Compound & Symmetry & Case & observed & Method & Remark & Result \\
\hline
(10-10) BaGeF₆ surface & R-3m, #166 & outermost layer F (out of 3 F), subsurface 2 F (out of 3 F) and BaGe & - & DFT (r2SCAN) & - & E_surf 0.37 J/m2 \\
Hf₂Au & I4/mmm, #139 & - & volume = 20.19 Å³/atom (diffraction) & BLYP & - & volume per atom 21.5 Å3/atom \\
PbZrO₃/SrSnₓTi₁₋ₓO₃ (x = 0.75) heterojunction on a (001) SrHfO₃ substrate & - & - & - & a dielectric-dependent hybrid+SOC & - & ΔEv (PbZrO₃ relative to SrSn₀.₇₅Ti₀.₂₅O₃) 1.157 eV; computed band gap of PbZrO₃ 3.520 eV; computed band gap of SrSn₀.₇₅Ti₀.₂₅O₃ 4.848 eV \\
Ag₃Ga & Imm2, #44 & - & - & DFT (r2SCAN) & - & EFG Vzz (Ga) 2.15 ×10²¹ V/m²; EFG asymmetry parameter η at the Ga site 0.92; Ga NQCC (absolute value) 8.87 MHz; max. NQR freq. (Ga) 5.02 MHz \\
(001) kesterite-type Ag₂ZnGeSe₄ surface & - & - & - & r²SCAN+rVV10 & may be polar & E_surf 0.61 J/m2 \\
η-Ta2N3 & Pnma & dilute O solute on N's site & - & DFT (r2SCAN) & Another defect let the crystal relax to a form that is 3 meV per atom lower, so the crystal may be unstable, though in a metal so small a gain may come from the sampling of k-points; with a chemical potential of -1.02 eV for the replaced atom & enthalpy of solution from the pure element -3.84 eV \\
BaSi6N8 & Imm2 & - & - & GW (G₀W₀@r²SCAN) & - & computed direct gap Eg^dir 5.63 eV; Z(VBM) 0.79; quasiparticle renormalization factor Z at the CBM 0.83; computed band-gap energy (incl. SOC) 5.23 eV; computed spin-orbit-corrected direct band-gap energy 5.63 eV \\
perovskite NaSbO₃ & - & - & - & DFT (r2SCAN) & - & mean onsite force constant of the sodium atoms 68 N/m; mean onsite force constant of the antimony atoms 564 N/m; mean onsite force constant of the oxygen atoms 223 N/m \\
TiNb₃Co₂Si₄ & C2, #5 & - & - & PET-OMat-S (machine-learned potential) & without LO-TO splitting & highest-frequency Γ mode without LO–TO splitting 470 cm^-1 \\
Pd4Pt5Sn4 & I4/m & - & - & DFT (r2SCAN) & - & EFG Vzz (Pd) 3.61 ×10²¹ V/m²; EFG asymmetry parameter η at the Pd site 0.44; Pd NQCC (absolute value) 57.6 MHz; max. NQR freq. (Pd) 16.7 MHz; EFG Vzz (Sn) -9.74 ×10²¹ V/m²; EFG asymmetry parameter η at the Sn site 0.93 \\
Mg₁₄CoVO₁₆ & P4/mmm, #123 & - & - & DFT (r2SCAN) & - & Néel point 66 K; mean-field transition temperature TMF 195 K; Weiss temperature θW -184 K; magnon bandwidth 36 meV; spin-wave velocity along the fastest direction 21 km/s; smallest spin wave velocity 5.5 km/s \\
(101) stannite Cu₂ZnSiTe₄ surface & I-42m, #121 & outermost layer a half-occupied layer of Zn, subsurface Te, from the bulk band edges & - & hybrid DFT (HSE06) & - & CBM depth below vacuum 4.17 eV \\